First-principles data

Within GFN1-xTB (tight binding), boron nitride (P6̄m2) (+0.5% uniaxial strain along [0001]) (remark: without LO-TO splitting) is found to have a top optical phonon of 1255 cm⁻¹. Experiment gives unstrained BN (hexagonal, AA' stacking, P63/mmc) a highest zone-centre phonon of 1366 cm⁻¹ (Raman spectroscopy).
Ba4MnN4 (P-1) was studied in r2SCAN, where its net moment equals 0.00 μB per atom.
monoclinic ruthenium tetraphosphide (at 300 K) was studied in r2SCAN, where its frequency below which heat is carried (50%) equals 100 cm-1 and its frequency below which heat is carried (90%) equals 210 cm-1.
ErAgGe (P6̄2m) was studied in HSE06, where its undoped Seebeck coefficient (300 K) equals -19 μV/K, its undoped Seebeck coefficient (600 K) equals -18 μV/K and its undoped Seebeck coefficient (900 K) equals -12 μV/K.
Within r²SCAN+U, Li4CuV5O15Cl (P4) is found to have a calculated least direct gap of 1.68 eV.
Within r²SCAN with HSE06 band edges, a barium vacancy in BaSi₇P₁₀ (P1) (in the growth that favours it most) is found to have a formation energy with Fermi level in mid gap of 2.11 eV.
Interstitial silver (Agᵢ) diffusion in silicon dioxide (P3₂21) (α-quartz, net charge 0, unpaired electrons: 1) was studied in r2SCAN (remark: The lowest form's or the saddle's largest moves, in the smaller cell and then in HSE06, add up to over 0.8 Å, so HSE06's value is less sure), where its migration barrier (along [0 0 1]) equals 0.09 eV and its upper bound on the migration barrier (in all three dimensions) equals 0.88 eV.
bixbyite yttrium(III) oxide was studied in r2SCAN, where its energy of formation equals -3.87 eV per atom. In the lab, Y2O3 (Ia-3) shows a formation enthalpy of -1905 kJ/mol (cubic, thermochemical tables).
A (112̄0) slab of Pt₂NiCuAl₆ (P3m1) (8.3 Å film) was studied in HISS, where its calculated band gap equals 0.00 eV.
Within HSE06, Sc₂Cr₂O₇ (C2/m) is found to have a calculated band gap of 3.44 eV.
Te₃Se (C2) was studied in r²SCAN+rVV10, where its density equals 5.96 g/cm³, its energy above competing phases equals 1 meV/atom and its cohesive energy equals 2.57 eV/atom.
Within r2SCAN, MgAl₂SiN₄ (I4̄2m) (at 300 K) is found to have a lattice thermal conductivity (a) of 130 W/(m K), a lattice thermal conductivity (b) of 130 W/(m K) and a lattice thermal conductivity (c) of 120 W/(m K).
Within r2SCAN, Ca2Ni3ZnAs4 (P-4m2) is found to have a reflectance (450 nm) of 37 %, a reflectance (550 nm) of 30 %, a reflectance (633 nm) of 36 % and a reflectance (650 nm) of 39 %.
Sr₂Zr₇O₁₆ (P1̄) was studied in r2SCAN, where its calculated least direct gap equals 4.27 eV.
Within r2SCAN, RhPdAl (I4mm) is found to have an electrons per atom (filled shells, Rh 4d) of 8.5, a band centre from the Fermi level (filled shells, Rh 4d) of -2.32 eV, an electrons per atom (filled shells, Pd 4d) of 9.3, a band centre from the Fermi level (filled shells, Pd 4d) of -3.31 eV, an electrons per atom (filled shells, Al 3p) of 2.0 and a band centre from the Fermi level (filled shells, Al 3p) of -4.27 eV.
YSc4Ir5 (P4/mmm) was studied in PBEsol, where its shear modulus (Hill average) equals 83.13 GPa, its Young's modulus (Hill average) equals 215.2 GPa, its elastic constant C11 equals 302.1 GPa, its elastic constant C12 equals 85.18 GPa, its elastic constant C13 equals 128.0 GPa and its elastic constant C33 equals 285.6 GPa.
Within SevenNet-l3i5 (machine-learned potential), SrPdGa (P-6m2) is found to have an energy of formation of -0.67 eV per atom.
BaHfN₂ (P4/nmm) was studied in LDA (remark: doubtful), where its hole mass (harmonic mean over directions) equals 0.462 m_e.
BaSrRhIn (R3m) was studied in r²SCAN+rVV10, where its mean Bader charge (Ba) equals 0.92 e, its mean Bader charge (Sr) equals 0.92 e, its mean Bader charge (Rh) equals -1.48 e and its mean Bader charge (In) equals -0.37 e.
Within r2SCAN, Mn₂PtAl (Pmn2₁) is found to have a density of 9.61 g/cm³, an energy above competing phases of -14 meV/atom, a cohesive energy of 4.58 eV/atom and a states at Fermi level of 0.37 per eV per atom.
Within r2SCAN, carbon on the aluminum site next to carbon on the aluminum site in α-aluminium oxide (R3̄c) (remark: the host may rearrange around C_Al–C_Al(0); C_Al–C_Al(0) may not be converged) is found to have a binding energy (positive if they attract) (C_Al(0) + C_Al(0) → C_Al–C_Al(0)) of 4.98 eV.
Within HSE06, In substituting for Zn in BaSr4Zn (P4/mmm) (1 in 4) is found to have a density of states within about 0.4 eV of the Fermi level of 1.005 states/eV per atom.
Ce2PoO2 (I4/mmm) was studied in r²SCAN shifted to the HSE06 gap, where its calculated onset above band gap equals 0.29 eV, its onset of direct absorption at 10 per μm equals 2.72 eV, its direct absorption at 589 nm equals 0.00 per μm and its efficiency of an ideal solar cell 0.5 μm thick by direct absorption equals 11.2 %.
tin(IV) sulfide (R3̄m) was studied in HSE06, where its calculated band gap equals 2.17 eV. Measurements on SnS2 (P-3m1) find a band gap of 2.31 eV.
Within r2SCAN, Pd₁₂CuB₄ (Im3̄) is found to have a unscreened plasma energy of free electrons of 3.64 eV, a plasmonic quality −ε1/ε2 at 633 nm of 0.12, a sunlight absorbed by an opaque piece of 42 %, a daylight through a 10 nm film of 25 % and a mean interband ε2 from 800 to 2500 nm of 30.
Within PBEsol+DMFT at 600 K with U = 7.6 eV and a fixed double counting, paramagnetic, V₂Fe₄Si₅ (Ibam) (u: 7.6, double counting: fixed, kelvin: 600) is found to have a paramagnet's gap by DMFT of 0.0 eV, a mass enhancement by DMFT of 1.96, an electronic heat capacity coefficient γ by DMFT, per formula unit of 62.9 mJ/(mol K²), a paramagnet's largest lasting local moment along one axis by DMFT of 0.75 μB and a largest instantaneous local moment along one axis by DMFT of 1.95 μB.
Within r2SCAN, Sr₆Au₃P (P2₁/c) is found to have a mean Bader basin volume (Sr) of 24.5 Å³, a mean Bader basin volume (Au) of 54.5 Å³ and a mean Bader basin volume (P) of 44.0 Å³.
Within r²SCAN with spin–orbit coupling, electrons in Ca₂HfSnO₆ (P2₁/c) is found to have a Seebeck coefficient at 900 K (doping 1e+18 per cm³) of -687 μV/K, a Seebeck coefficient at 900 K (doping 1e+19 per cm³) of -489 μV/K, a Seebeck coefficient at 900 K (doping 1e+20 per cm³) of -296 μV/K and a Seebeck coefficient at 900 K (doping 1e+21 per cm³) of -129 μV/K.
MgVO₃ (Pnma) was studied in r²SCAN+U, where its energy above hull equals 79 meV/atom and its density equals 4.30 g/cm³.
Electrons in La₂PdS₃ (C2/c) was studied in HSE06 with spin–orbit coupling, where its Seebeck coefficient at 300 K (doping 1e+18 per cm³) equals -361 μV/K, its Seebeck coefficient at 300 K (doping 1e+19 per cm³) equals -175 μV/K and its Seebeck coefficient at 300 K (doping 1e+20 per cm³) equals -52 μV/K.
Within r²SCAN with HSE06 band edges, lithium on the zinc site in spinel ZnSc₂O₄ (in the growth that favours it most) is found to have a formation energy with Fermi level at valence band top (charge +1) of 2.12 eV, a formation energy with Fermi level at valence band top (charge 0) of 2.26 eV and a formation energy with Fermi level at valence band top (charge -1) of 2.70 eV.
MgNi2IrB (P4/mmm) was studied in r2SCAN, where its states at the Fermi level equals 0.10 per eV per atom.